Simulation summary

Crystal; Symmetry; Case; experiment; Theory; Remark; Result
HfV2O7 (hafnium vanadate); Pa-3; -; -; HSE06; -; "computed widest gap near the Fermi level 4.240 eV; computed gap between filled and empty levels 4.240 eV"
α-uranium oxide tetrafluoride; -; H_{F} defect (site 3 of 3), on 1 of 24 sublattice sites; -; HSE06; -; "computed widest gap near the Fermi level 3.064 eV; computed gap between filled and empty levels 3.064 eV"
α-Gd2NCl3; -; -; -; PBEsol; -; "computed widest gap near the Fermi level 2.211 eV; computed gap between filled and empty levels 2.211 eV"
ilmenite-type ZnSnO3; R-3; Y substituting for Sn, 1 in 8; undoped ZnSnO3 (R-3): band gap 3.7 eV (powder, optical absorption); HSE06; -; "computed widest gap near the Fermi level 3.022 eV; computed gap between filled and empty levels 0.000 eV; net spin moment of the cell 1 μB; largest spin moment on one atom 0.149 μB"
CuSO4 (copper sulphate); -; Cl_{O} defect (1-fold site) in a sheet, on 1 of 16 sublattice sites; -; r²SCAN; not the ground state; "computed widest gap near the Fermi level 2.265 eV; computed gap between filled and empty levels 0.000 eV"
ordered In0.2Ga0.4Al0.4P; I-4m2; Cu_{i}^{0} defect, 30 atoms per supercell; -; r²SCAN; -; "computed widest gap near the Fermi level 1.384 eV; computed gap between filled and empty levels 0.000 eV"
MoSTe; Pnma; Sb_{Te} defect, on 1 of 8 sublattice sites; -; HSE06+D3(BJ); -; "computed widest gap near the Fermi level 0.469 eV; computed gap between filled and empty levels 0.000 eV"
Sc2Ni2O7; Fd-3m; Dy_{Sc} defect, on 1 of 8 sublattice sites; -; HSE06; doubtful; computed widest gap near the Fermi level 1.277 eV
Sn3PO4F3; P1; S_{O} defect (1-fold site), on 1 of 12 sublattice sites; undoped Sn3PO4F3 (R3): band gap 4.31 eV (powder, 295 K, diffuse reflectance); r²SCAN; -; "computed widest gap near the Fermi level 3.603 eV; computed gap between filled and empty levels 3.603 eV"
Ti3Si5C8; P3m1; P_{Si} defect (site 1 of 5), P doping level: 5%; -; PBEsol; doubtful: the moment doesn't fit the electron count, so bands are partly filled on this k-mesh; "computed widest gap near the Fermi level 0.594 eV; computed gap between filled and empty levels 0.000 eV"
Zn2SiF8; C2/m; Cl_{F} defect (2-fold site), on 1 of 24 sublattice sites; -; PBEsol; -; "computed widest gap near the Fermi level 4.252 eV; computed gap between filled and empty levels 4.252 eV"
CuCrO2 (copper(I) chromite); Cmcm; V_{Cu}^{0} defect, 32 atoms per supercell; undoped CuCrO2 (R-3m): band gap 3.2 eV; HSE06; -; "computed widest gap near the Fermi level 2.542 eV; computed gap between filled and empty levels 0.000 eV; net spin moment of the cell 1 μB; largest spin moment on one atom 2.844 μB"
K2NiF4-type C2S; I4/mmm; Ru_{Si} defect, on 1 of 5 sublattice sites; -; HSE06; -; "computed widest gap near the Fermi level 2.039 eV; computed gap between filled and empty levels 1.992 eV; net spin moment of the cell 2 μB; largest spin moment on one atom 1.230 μB"
Sr4PbSe5; I4/m; V_{Sr}^{0} defect, 30 atoms per supercell; -; HSE06; -; "computed widest gap near the Fermi level 1.963 eV; computed gap between filled and empty levels 0.697 eV"
YScIn2N4; I4/mmm; -; -; HSE06; -; "computed widest gap near the Fermi level 0.904 eV; computed gap between filled and empty levels 0.904 eV"
KNa2LaCl6; R3; -; -; PBE0; -; "computed widest gap near the Fermi level 7.538 eV; computed gap between filled and empty levels 7.538 eV"
Ga4AlN5; Imm2; -; Al0.2Ga0.8N (alloy, P63mc): optical gap 3.88 eV (film, 298 K, n-type, on sapphire, transmission cut-off near 320 nm, optical transmission); HSE06; -; "computed widest gap near the Fermi level 3.403 eV; computed gap between filled and empty levels 3.403 eV"
2H-tungsten(IV) selenide; -; -; band gap 1.2 eV (layer-type); r2SCAN+D3(BJ); -; "computed widest gap near the Fermi level 1.120 eV; computed gap between filled and empty levels 1.120 eV"
ordered Cd0.75Zn0.25S0.25Se0.75; P3m1; As_{Se} defect (site 2 of 3), on 1 of 12 sublattice sites; -; HSE06; doubtful: a missing or small moment may come from starting with too little spin, or none; "computed widest gap near the Fermi level 1.071 eV; net spin moment of the cell 0.000 μB; largest spin moment on one atom 0.000 μB"
KLiCrO4; I-4; W substituting for Cr, 1 in 4; -; HSE06; -; "computed widest gap near the Fermi level 4.665 eV; computed gap between filled and empty levels 4.665 eV"
tetradymite-type Sb2SeTe2; -; As_{Sb} defect, As doping level: 7.14%; undoped Sb2SeTe2 (R-3m): band gap 0.34 eV (296 K, optical transmission); TPSSh; doubtful: differences from other cells or methods may come from unequal k-meshes, smearings or other settings; "computed widest gap near the Fermi level 0.453 eV; computed gap between filled and empty levels 0.453 eV"
L12 Pd3Sn; -; -; -; CAM-B3LYP; doubtful; "computed widest gap near the Fermi level 1.379 eV; computed gap between filled and empty levels 1.379 eV"
CsYIn2Cl6; R3; -; -; HSE06; -; "computed widest gap near the Fermi level 4.129 eV; computed gap between filled and empty levels 4.129 eV"
beta-cuprous iodide; P-3m1; S_{I} defect, on 1 of 18 sublattice sites; undoped CuI (F-43m): band gap 3.0 eV (approximate); B3LYP; doubtful: the k-mesh, or the interpolation on it, may be too coarse; computed widest gap near the Fermi level 2.297 eV